DFT results

r2SCAN predicts that tetragonal NaRu2As2 (I4/mmm) has a density of 6.95 g/cm³, a cohesive energy of 4.31 eV/atom and a states at Fermi level of 0.46 per eV per atom.
HSE06 predicts that orthorhombic Cs2CuNbTe4 (Fddd) has a theoretical band gap of 1.85 eV.
r²SCAN+rVV10 predicts that Hf5Si3N (Cmcm) has a net moment of 0.00 μB per atom.
PBE gives monoclinic CoAlV2O8 (Cm) a net moment of 0.00 μB per atom.
HSE06 gives monoclinic KYGeS4 (P2_1) a theoretical least direct gap of 3.55 eV. Measurements on it find a band gap of 3.15 eV.
PBEsol gives defect chalcopyrite CdGa2Se4 a mean electron mass of 0.13 electron masses. When it is measured, the electron mass is 0.14 m_e (single crystal, 13 K, analysis of measured exciton spectra).
r²SCAN+rVV10 gives BaPb(CO3)2 (P-1) a density of 5.36 g/cm³ and a cohesive energy of 5.77 eV/atom.
r²SCAN+rVV10 gives tetragonal Tl2ZnGeTe4 (I-42m) an energy of formation of -0.33 eV per atom.
PBE gives cubic Pt2CuGa (Fm-3m) a theoretical band gap of 0.00 eV.
PBEsol gives orthorhombic MoWC2 (Pmm2) (1/1 superlattice) (remark: doubtful) a resistivity at 300 K of 9.3 μΩ cm.
r2SCAN predicts that Ir5Zn2GeB2 (P4/mbm) has a net moment of 0.00 μB per atom.
r²SCAN+D4 predicts that rhombohedral YBr3 (R-3) has a density of 3.87 g/cm³ and an energy above competing phases of -251 meV/atom. When it is measured, the density is 3.95 g/cm³ (FeCl3 type).